Simulation summary

InAl<sub>3</sub>Se<sub>4</sub> [P6<sub>3</sub>mc, #186], at 4.5 GPa by CHGNet 0.3.0+D3(BJ) (machine-learned potential) (remark: without LO-TO splitting) → highest-frequency Γ mode without LO–TO splitting 374 cm-1
HfNiGe [F-43m, #216] by r2SCAN (remark: without LO-TO splitting) → highest-frequency Γ mode without LO–TO splitting 246 cm-1
CGe<sub>2</sub>Si<sub>5</sub> [P3m1, #156] by HSE06 (remark: without LO-TO splitting) → highest-frequency Γ mode without LO–TO splitting 652 cm-1
HgTe [P4<sub>2</sub>/mnm, #136] by LDA+U+SOC (remark: without LO-TO splitting) → highest-frequency Γ mode without LO–TO splitting 148 cm-1; vs lab value: HgTe (zinc blende, F-43m): highest zone-centre phonon = 116 cm⁻¹ (film, 1.5 K, resonant Raman scattering)
Mg<sub>2</sub>Rh<sub>3</sub>In [Cmmm, #65], -2.25% uniaxial strain along [100], other dimensions held by r2SCAN (remark: without LO-TO splitting) → highest-frequency Γ mode without LO–TO splitting 325 cm-1
C<sub>6</sub>H<sub>4</sub>S<sub>4</sub> [P-1, #2], at 2 GPa by PET-OMat-S+D3(BJ) (machine-learned potential) (remark: without LO-TO splitting) → highest-frequency Γ mode without LO–TO splitting 3177 cm-1
BaGdS2 [R-3m] by PET-OMat-S (machine-learned potential) (remark: without LO-TO splitting) → highest-frequency Γ mode without LO–TO splitting 256 cm-1
Ta<sub>2</sub>W<sub>2</sub>Cu [I4/mmm, #139] by r2SCAN (remark: without LO-TO splitting) → highest-frequency Γ mode without LO–TO splitting 204 cm-1
MgTiWO<sub>6</sub> [P-31c, #163] by r2SCAN (remark: has imaginary modes; without LO-TO splitting) → highest-frequency Γ mode without LO–TO splitting 800 cm-1
MgCd<sub>3</sub>S<sub>4</sub> [P-43m, #215], -0.8% biaxial strain in the (001) plane by r2SCAN (remark: without LO-TO splitting) → highest-frequency Γ mode without LO–TO splitting 336 cm-1
Zr<sub>5</sub>Sn<sub>3</sub>B [P6<sub>3</sub>/mcm, #193] by r2SCAN (remark: without LO-TO splitting) → highest-frequency Γ mode without LO–TO splitting 514 cm-1
Pd<sub>7</sub>Cu [Fm-3m, #225] by PET-OMat-S (machine-learned potential) (remark: without LO-TO splitting) → highest-frequency Γ mode without LO–TO splitting 230 cm-1